First-principles data

| Formula | Space group | Method | Formation energy [eV/atom] | measured |
|---|---|---|---|---|
| InGaAl2N4 | I-42m, No. 121 | DFT (PBEsol) | -0.88 | - |
| CrTeI | Pmma | r2SCAN+rVV10 | -0.47 | - |
| Y2Au2Cd | P4/mbm, No. 127 | DFT (r2SCAN) | -0.82 | - |
| Ra4Ba2Au3As3 | P-3m1, No. 164 | r2SCAN+rVV10 | -0.98 | - |
| Ag2MnTe3 | Imm2, No. 44 | DFT (r2SCAN) | -0.15 | - |
| Sr2GaO3Cl | P4/nmm, No. 129 | DFT (r2SCAN) | -2.74 | - |
| NbIO6 | P21/c | r2SCAN+rVV10 | -1.38 | - |
| PrLuO3 perovskite | - | DFT (PBE) | -3.37 | - |
| CdAs2 | I4122 | DFT (r2SCAN) | -0.15 | formation enthalpy = -23.4 kJ/mol (by electromotive force measurements) |
| Li3LuY2As4 | R-3m, No. 166 | DFT (r2SCAN) | -1.39 | - |
| AlB2N2P | P3m1 | DFT (PBE) | -0.72 | - |
| TlCuHfSe3 | Cmcm, No. 63 | DFT (r2SCAN) | -1.00 | - |
| BaHgPF | P4/nmm, No. 129 | DFT (r2SCAN) | -1.85 | - |
| PtGeO2 | R-3m, No. 166 | DFT (r2SCAN) | -0.72 | - |
| NiReCl6 | Fdd2 | r2SCAN+rVV10 | -1.01 | - |
| LiMg2Si | Fm-3m, No. 225 | DFT (PBE) | -0.04 | - |